Computed values

* K2B2Se7 (C2/c): DFT (r2SCAN) bulk modulus 18 GPa
* alpha-bismuth ferrite: r²SCAN+U bulk modulus 112 GPa [lab value: bulk modulus 100 GPa (powder, synchrotron XRD in a diamond anvil cell at room temperature)]
* tetragonal HfRh₂Pt (P4/mmm): DFT (r2SCAN) bulk modulus 247 GPa
* Cd2Cl3Br (Pmm2): PET-OMat-S+D3(BJ) (machine-learned potential) bulk modulus 20 GPa
* tetragonal Ca₂NiRh₄As₃ (P4̄m2): DFT (r2SCAN) bulk modulus 136 GPa
* hexagonal Ba₂Ag₃In₆ (P6̄2m): DFT (r2SCAN) bulk modulus 46 GPa
* trigonal SrLa₂As₃ (P3̄m1): r²SCAN+rVV10 bulk modulus 58 GPa
* monoclinic Cs₄AgCu₄ZnHf₂F₂₄ (C2/m): r²SCAN+U bulk modulus 36 GPa
* tetragonal zinc tin phosphide (P4̄m2): DFT (r2SCAN) bulk modulus 75 GPa [lab value: ZnSnP2 (chalcopyrite, I-42d): bulk modulus 69.4 GPa (298 K)]
* orthorhombic SrCa₂ZnO₄ (Cmcm): DFT (r2SCAN) bulk modulus 107 GPa
* K3NaRu2O8 (C2/c): DFT (r2SCAN) bulk modulus 30 GPa
* rhombohedral SrSn₃Br₈ (R3̄m): r²SCAN+rVV10 bulk modulus 17 GPa
* trigonal BiGeTe₃ (P3̄1m): r²SCAN+rVV10 bulk modulus 24 GPa
* tetragonal MgHfZn (P4/nmm): PET-OMat-S (machine-learned potential) bulk modulus 67 GPa
* chalcopyrite zinc germanium phosphide: PBE+D3, under hydrostatic pressure bulk modulus 82 GPa [lab value: bulk modulus 79 GPa (energy-dispersive x-ray diffraction in a diamond anvil cell)]
* tetragonal SrNi₂GeAs (I4mm): DFT-PBEsol bulk modulus 84 GPa
* tetragonal ZnNi₂O₄ (I4₁/a): r²SCAN+U bulk modulus 190 GPa
* cubic RhAu₃ (Pm3̄m): PET-OMAD-S (machine-learned potential) bulk modulus 188 GPa
* cubic CsSnBO₃ (P2₁3): DFT (r2SCAN) bulk modulus 24 GPa
* tetragonal Y₂Ir₄GaSi₃ (P4̄m2): DFT (r2SCAN) bulk modulus 187 GPa
* orthorhombic Sc₇SiS₅ (Cmcm): DFT (r2SCAN) bulk modulus 100 GPa
* orthorhombic Hf₃ZnN (Cmcm): DFT (r2SCAN) bulk modulus 162 GPa
* Sr2MgAg4Sn3 (P-4m2): DFT (r2SCAN) bulk modulus 55 GPa
* triclinic Hf₈O₁₃Se₃ (P1): DFT (r2SCAN) bulk modulus 140 GPa
* monoclinic Ni₈Ge₃O₁₂(AsO₄) (Pm): DFT (r2SCAN) bulk modulus 196 GPa
* cubic scandium fluoride (Pm3̄m): HSEsol bulk modulus 103 GPa [lab value: bulk modulus 60 GPa (powder, high-pressure diffraction in silicone oil)]
* RbCuC2 (P42/mmc): DFT (r2SCAN) bulk modulus 31 GPa
* orthorhombic TaNb₂Ru₅ (Pbam): DFT (r2SCAN) bulk modulus 265 GPa
* tetragonal MnPd₅Zn₂ (I4/mmm): DFT (r2SCAN) bulk modulus 159 GPa
* hexagonal TiPo (P6₃/mmc): DFT (r2SCAN) bulk modulus 51 GPa
* tetragonal PbTa₇O₉ (P4/mmm): MACE-MPA-0 (machine-learned potential) bulk modulus 201 GPa
* monoclinic SrAg₂GeSe₂S₂ (C2): DFT (r2SCAN) bulk modulus 42 GPa